Computed values

Q: What does DFT-r2SCAN give for IrSb2 (P2_1/c)?
A: The calculated energy band gap is 0.6 eV.
In the lab, it shows a band gap of 0.98 eV (polycrystal, from high-temperature transport measurements).